First-principles data

Crystal & Symmetry & Case & Theory & Remark & Result & measured \\
\hline
sodium yttrium sulfate (NaY(SO$_{4}$)$_{2}$) & C2/m, monoclinic & - & r2SCAN+rVV10 & - & crystal density 3.11 g/cm3; E$_{hull}$ (compound itself excluded from the hull) 50 meV per atom; atomization energy per atom 5.11 eV per atom & NaY(SO4)2 (monoclinic, P21/m): density = 3.311 g/cm³ (X-ray density, powder XRD) \\
CaHg(SO$_{4}$)$_{2}$ & P$\bar{3}$m1, trigonal & - & r2SCAN & - & E$_{hull}$ 81 meV per atom; atomization energy per atom 4.28 eV per atom; crystal density 4.26 g/cm3; formation energy E$_{f}$ calculated with spin–orbit coupling (SOC) -1.677 eV per atom & - \\
BaMgBiF & P4/nmm, tetragonal & antisite Bi on the F sublattice & HSE06 & further charges may be stable & trap level E$_{t}$ − E$_{v}$ (0/2+) 0.47 eV; trap depth E$_{c}$ − E$_{t}$ (0/2+) 1.03 eV; trap level E$_{t}$ − E$_{v}$ (−/0) 1.21 eV; trap depth E$_{c}$ − E$_{t}$ (−/0) 0.29 eV & - \\
Ga2AlBP4 & R3m & -1.5% biaxial strain in the (11-20) plane & HSE12s & - & computed band gap 1.5 eV & - \\
GeSn$_{4}$C & Cm, monoclinic & at 1.5 GPa & r2SCAN & - & frequency of the lowest Γ-point optical mode (negative values denote imaginary frequencies) 35.56 cm^-1 & - \\
C$_{2}$H$_{14}$N$_{2}$O$_{6}$P$_{2}$ & P2$_{1}$/c, monoclinic & - & HSE06 & - & computed minimum direct band gap 7.90 eV; computed E$_{g}$ (with SOC) 7.90 eV & - \\
In2SiTe & I-42d & - & r2SCANh & - & magnetization M 0.0 μ_B/atom & - \\
FrCl$_{5}$ & C2/m, monoclinic & - & r2SCAN+rVV10 & - & m$_{e}$* (16° from a*) 0.20 m0; b-axis electron effective mass 9.8 m0; m$_{e}$* (16° from [001]) 10 m0 & - \\
rock-salt magnesium selenide(100) surface & - & terminated by MgSe over MgSe & r2SCAN & - & outward relaxation of surface Mg atoms relative to the slab center -0.16 Å; outward relaxation of surface Se atoms relative to the slab center 0.09 Å & - \\
CrAsP & C2/m & - & r2SCAN & - & normalized volume derivative of the magnetic moment, (V/M)(dM/dV) 4.09; bulk modulus (K) 79.5 GPa & - \\
Ta2CdCl6 & C2/m & on the lattice of V2CdCl6 & LDA & - & density of states within about 0.2 eV of the Fermi energy 0.350 states/eV per atom & - \\
2H-molybdenum disulfide & P6$_{3}$/mmc, hexagonal & pair made of substitutional Re on the Mo site and substitutional N on the S site & HSE06 & the donor level of Re_Mo is probably too deep & pairing energy for ($\mathrm{N_{S}}$–$\mathrm{Re_{Mo}}$)$^{0}$ formed from $\mathrm{N_{S}}^{-}$ + $\mathrm{Re_{Mo}}^{+}$ (energy released on pairing) 0.53 eV & - \\
Sc$_{3}$Zn$_{2}$Al & Cmmm, orthorhombic & - & r2SCAN & - & zinc electric field gradient (V$_{zz}$) -0.38 ×10²¹ V/m²; η of the EFG at Zn 0.69; magnitude of the Zn quadrupole coupling constant 1.12 MHz; max. NQR freq. (Zn) 0.313 MHz; aluminum electric field gradient (V$_{zz}$) 0.43 ×10²¹ V/m²; η of the EFG at Al 0.67 & - \\
VSe & P63/mmc & - & HSE06 & not the ground state & max. atomic spin moment m$_{s}$ 2.733 μB & - \\
Ba2PN3 & P-1 & - & HSE06 & - & computed minimum direct band gap 3.04 eV; computed E$_{g}$ (with SOC) 2.91 eV & - \\
Ba2LaNpS6 & P21/c & - & r2SCAN+rVV10 & - & m*$_{DOS}$ (electrons) 15 m0; effective DOS N$_{c}$ (T = 300 K) 1.5e+21 cm^-3; energy offset of the next same-spin conduction band 0.00 eV; effective hole mass 2.7 m0; hole DOS effective mass 3.1 m0; VB effective density of states at room temperature 1.4e+20 cm^-3 & - \\
BiCuOTe & P4/nmm & electrons & r2SCAN + SOC & The undoped crystal's own electrons and holes change the coefficient by 10 μV/K or more up to 10²⁰ per cm³ at 300 K, up to 10²⁰ at 600 K and up to 10²¹ at 900 K, and the second set's often at heavier doping and lower temperature too. Those values, of which some even have their sign reversed, hang on the overlap, and on giving electrons and holes the same relaxation time. r2SCAN can close a real gap. HSE06 gives these bands a gap of 0.20 eV & Seebeck coefficient S at room temperature and doping concentration 1e+19 cm⁻³ -5 μV/K; Seebeck coefficient S at room temperature and doping concentration 1e+20 cm⁻³ -83 μV/K; Seebeck coefficient S at room temperature and doping concentration 1e+21 cm⁻³ -40 μV/K & - \\
LaCu3Fe4O12 & Im-3 & - & r2SCAN+U & - & G-modulus 103 GPa; Young's modulus of elasticity 264 GPa; Poisson's ratio 0.29; crystal density 6.04 g/cm3; bulk modulus (K) 206 GPa; universal elastic anisotropy (A$_{U}$) 0.00 & bulk modulus = 133 GPa (volume against hydrostatic pressure) \\
Ca2(CO3)F2 & Pbcn & - & r2SCAN & - & Fröhlich polaron coupling constant for holes 26.7; effective LO phonon energy ħω_LO 45 meV & - \\
La$_{2}$AuP$_{2}$O & C2/m, monoclinic & - & r2SCAN & - & phosphorus 3p occupation number per atom 3.8; P 3p-band center vs. E$_{F}$ (occupied states) -3.32 eV; oxygen 2p occupation number per atom 4.7; O 2p-band center vs. E$_{F}$ (occupied states) -4.49 eV & - \\
GaGeS & R$\bar{3}$m, rhombohedral & - & r2SCAN+rVV10 & - & maximum phonon wavenumber 330 cm^-1; DOS-weighted average phonon frequency ω$_{av}$ 205 cm^-1; Debye temp. (from avg. phonon frequency) 393 K; largest phonon band gap 30 cm^-1; zero-point vibrational energy 38.1 meV per atom; specific heat at constant volume at 298 K 0.390 J g⁻¹ K⁻¹ & - \\
SrIrIO$_{6}$ & P312, trigonal & - & r2SCAN shifted to the HSE06 gap + SOC & - & long-wavelength index of refraction 2.31; high-frequency relative permittivity 5.33; real part of the complex refractive index at 589 nm 2.93; long-wavelength refractive-index anisotropy 0.542; birefringence (λ = 589 nm) 1.313; energy at which direct absorption first reaches 1 per micrometre 2.19 eV & - \\
Ti$_{3}$Ru$_{2}$Cu & P$\bar{3}$m1, trigonal & on the lattice of Ti3Co2Cu & WC & - & computed band gap 0.0 eV & - \\
BaMgAgGe$_{2}$(100) surface & I$\bar{4}$m2, tetragonal & 9.0 Å film & HSE06 & doubtful: it includes the strain energy of another functional's geometry & γ$_{surf}$ 0.9 J/m^2 & - \\